Compound; Symmetry; experiment; Theory; Cell volume per atom [Å3/atom]
Mo₂TaWN₂; P4mm; -; DFT (r2SCAN); 12.1
rock-salt CdTe; Fm-3m; CdTe (F-43m): volume 34.01 Å³/atom (diffraction); PET-OMAD-S (machine-learned potential); 26.9
CN; Pnnm; -; DFT (r2SCAN); 6.2
Hf3Pt4; R-3; -; DFT (r2SCAN); 17.8
barium monoxide; P6̄m2; -; DFT (r2SCAN); 20.5
rock-salt AgBr; Fm-3m; volume 24.07 Å³/atom (diffraction); DFT (PBE); 24.9
Ag₃TeS₃I; R3m; -; r2SCAN+rVV10; 26.1
K₂Cd₂InP₃; Amm2; -; HSEsol; 31.0